Computed values

## tetragonal ordered SrTe0.8Se0.2 (I4/mmm), at T = 300 K
r²SCAN+rVV10 results
lattice heat conductivity: 6.4 W/m-K
κ_L (isotopically pure): 6.5 W/m-K
κ_lat (grain size 100 nm): 4.3 W/m-K
thermal diffusivity of the lattice: 5.6 mm²/s
isochoric heat capacity per unit volume: 1.13 MJ/(m³ K)
anharmonic phonon line width in % of frequency (heat-capacity-weighted average): 1.2

## MAB phase Mn2AlB2, at T = 600 K
r2SCAN results
remark: metallic, and in good metals electrons carry most of the heat; the lattice part leaves out scattering by electrons, so may be too high
lattice heat conductivity: 15 W/m-K
κ_L (isotopically pure): 15 W/m-K
κ_lat (grain size 100 nm): 11 W/m-K
thermal diffusivity of the lattice: 3.8 mm²/s
isochoric heat capacity per unit volume: 3.95 MJ/(m³ K)
anharmonic phonon line width in % of frequency (heat-capacity-weighted average): 1.4

## tetragonal Ti2Ni2AlSb (I-42d), at T = 300 K
r2SCAN results
lattice thermal conductivity (κ_l) along [100]: 13 W/m-K
b-direction phonon thermal conductivity k_ph: 13 W/m-K
phonon thermal conductivity parallel to c: 12 W/m-K

## monoclinic BaB2S4 (Cc), at T = 300 K
r2SCAN results
lattice heat conductivity: 1.5 W/m-K
κ_L (isotopically pure): 1.5 W/m-K
κ_lat (grain size 100 nm): 1.1 W/m-K
thermal diffusivity of the lattice: 1.0 mm²/s
isochoric heat capacity per unit volume: 1.47 MJ/(m³ K)
anharmonic phonon line width in % of frequency (heat-capacity-weighted average): 2.5

## rhombohedral ordered Ba0.5Sr0.5O (R-3m), at T = 300 K
r2SCAN results
lattice thermal conductivity (κ_l) along [100]: 3.9 W/m-K
b-direction phonon thermal conductivity k_ph: 3.9 W/m-K
phonon thermal conductivity parallel to c: 4.0 W/m-K

## α-Mg3Sb2, at T = 300 K
r²SCAN+rVV10 results
lattice thermal conductivity (κ_l) along [100]: 1.6 W/m-K
b-direction phonon thermal conductivity k_ph: 1.6 W/m-K
phonon thermal conductivity parallel to c: 1.6 W/m-K
experimental value: thermal conductivity = 1.55 W/(m K) (single crystal, in the basal plane, steady state below 300 K), thermal conductivity = 1.4 W/(m K) (300 K, lattice part, p-type, approximate)

## MnCr2Se4 (C2/m), at 300 K
r2SCAN results
lattice heat conductivity: 4.2 W/m-K
κ_L (isotopically pure): 4.3 W/m-K
κ_lat (grain size 100 nm): 3.2 W/m-K
thermal diffusivity of the lattice: 2.2 mm²/s
isochoric heat capacity per unit volume: 1.90 MJ/(m³ K)
anharmonic phonon line width in % of frequency (heat-capacity-weighted average): 1.4

## CdSnAsP (I212121), at 600 K
r²SCAN+rVV10 results
lattice heat conductivity: 4.4 W/m-K
κ_L (isotopically pure): 4.5 W/m-K
κ_lat (grain size 100 nm): 2.1 W/m-K
thermal diffusivity of the lattice: 2.9 mm²/s
isochoric heat capacity per unit volume: 1.53 MJ/(m³ K)
anharmonic phonon line width in % of frequency (heat-capacity-weighted average): 2.5

## perovskite SmRhO3, at T = 600 K
r2SCAN results
lattice heat conductivity: 3.6 W/m-K
κ_L (isotopically pure): 3.6 W/m-K
κ_lat (grain size 100 nm): 3.0 W/m-K
thermal diffusivity of the lattice: 1.1 mm²/s
isochoric heat capacity per unit volume: 3.27 MJ/(m³ K)
anharmonic phonon line width in % of frequency (heat-capacity-weighted average): 4.0

## Mg3CdO4 (Pmn21), at 300 K
r2SCAN results
lattice heat conductivity: 21 W/m-K
κ_L (isotopically pure): 22 W/m-K
κ_lat (grain size 100 nm): 9.3 W/m-K
thermal diffusivity of the lattice: 8.7 mm²/s
isochoric heat capacity per unit volume: 2.45 MJ/(m³ K)
anharmonic phonon line width in % of frequency (heat-capacity-weighted average): 0.73

## rhombohedral HfNb3O6 (R-3), at T = 600 K
r2SCAN results
lattice thermal conductivity (κ_l) along [100]: 5.8 W/m-K
b-direction phonon thermal conductivity k_ph: 5.8 W/m-K
phonon thermal conductivity parallel to c: 6.5 W/m-K

## tetragonal MgGaAlS4 (I-4), at T = 300 K
r2SCAN results
lattice thermal conductivity (κ_l) along [100]: 10 W/m-K
b-direction phonon thermal conductivity k_ph: 10 W/m-K
phonon thermal conductivity parallel to c: 14 W/m-K

## monoclinic Ba2Pd(AsO4)2 (C2/m), at T = 300 K
r2SCAN results
lattice heat conductivity: 2.7 W/m-K
κ_L (isotopically pure): 2.7 W/m-K
κ_lat (grain size 100 nm): 2.0 W/m-K
thermal diffusivity of the lattice: 1.5 mm²/s
isochoric heat capacity per unit volume: 1.81 MJ/(m³ K)
anharmonic phonon line width in % of frequency (heat-capacity-weighted average): 2.9

## monoclinic Zn2As2O7 (C2/c), at T = 300 K
r2SCAN results
lattice thermal conductivity (κ_l) along [100]: 1.9 W/m-K
b-direction phonon thermal conductivity k_ph: 2.5 W/m-K
phonon thermal conductivity parallel to c: 2.9 W/m-K

## rhombohedral SrZnO2 (R-3m), at T = 300 K
r2SCAN results
lattice thermal conductivity (κ_l) along [100]: 10 W/m-K
b-direction phonon thermal conductivity k_ph: 10 W/m-K
phonon thermal conductivity parallel to c: 14 W/m-K

## perovskite PrRhO3, at T = 600 K
r2SCAN results
lattice heat conductivity: 3.5 W/m-K
κ_L (isotopically pure): 3.5 W/m-K
κ_lat (grain size 100 nm): 2.9 W/m-K
thermal diffusivity of the lattice: 1.1 mm²/s
isochoric heat capacity per unit volume: 3.14 MJ/(m³ K)
anharmonic phonon line width in % of frequency (heat-capacity-weighted average): 4.2

## tetragonal AgIn3P2Te2 (P-4m2), at T = 300 K
r²SCAN+rVV10 results
lattice heat conductivity: 1.9 W/m-K
κ_L (isotopically pure): 2.0 W/m-K
κ_lat (grain size 100 nm): 1.5 W/m-K
thermal diffusivity of the lattice: 1.5 mm²/s
isochoric heat capacity per unit volume: 1.34 MJ/(m³ K)
anharmonic phonon line width in % of frequency (heat-capacity-weighted average): 3.6

## orthorhombic Ca3AlSb3 (Pnma), at T = 600 K
r²SCAN+rVV10 results
lattice thermal conductivity (κ_l) along [100]: 0.96 W/m-K
b-direction phonon thermal conductivity k_ph: 1.4 W/m-K
phonon thermal conductivity parallel to c: 0.65 W/m-K

## corundum-type Ga2O3, at T = 600 K
r2SCAN results
lattice thermal conductivity (κ_l) along [100]: 6.7 W/m-K
b-direction phonon thermal conductivity k_ph: 6.7 W/m-K
phonon thermal conductivity parallel to c: 7.8 W/m-K

## trigonal YCrTeO6 (P-31c), at T = 300 K
r²SCAN+U results
lattice heat conductivity: 13 W/m-K
κ_L (isotopically pure): 13 W/m-K
κ_lat (grain size 100 nm): 7.6 W/m-K
thermal diffusivity of the lattice: 5.1 mm²/s
isochoric heat capacity per unit volume: 2.46 MJ/(m³ K)
anharmonic phonon line width in % of frequency (heat-capacity-weighted average): 0.81

## brownmillerite-type Sr2MnGaO5, at T = 600 K
r²SCAN+U results
lattice heat conductivity: 2.1 W/m-K
κ_L (isotopically pure): 2.1 W/m-K
κ_lat (grain size 100 nm): 1.8 W/m-K
thermal diffusivity of the lattice: 0.72 mm²/s
isochoric heat capacity per unit volume: 2.92 MJ/(m³ K)
anharmonic phonon line width in % of frequency (heat-capacity-weighted average): 6.3

## tetragonal ThOTe (P4/nmm), at T = 600 K
r²SCAN+rVV10 results
lattice thermal conductivity (κ_l) along [100]: 3.3 W/m-K
b-direction phonon thermal conductivity k_ph: 3.3 W/m-K
phonon thermal conductivity parallel to c: 1.2 W/m-K

## rhombohedral BaMg2V2O8 (R-3), at T = 600 K
r2SCAN results
lattice thermal conductivity (κ_l) along [100]: 2.4 W/m-K
b-direction phonon thermal conductivity k_ph: 2.4 W/m-K
phonon thermal conductivity parallel to c: 1.2 W/m-K

## rhombohedral AuAlS2 (R-3m), at T = 600 K
r2SCAN results
lattice heat conductivity: 7.0 W/m-K
κ_L (isotopically pure): 7.0 W/m-K
κ_lat (grain size 100 nm): 5.0 W/m-K
thermal diffusivity of the lattice: 3.4 mm²/s
isochoric heat capacity per unit volume: 2.06 MJ/(m³ K)
anharmonic phonon line width in % of frequency (heat-capacity-weighted average): 4.3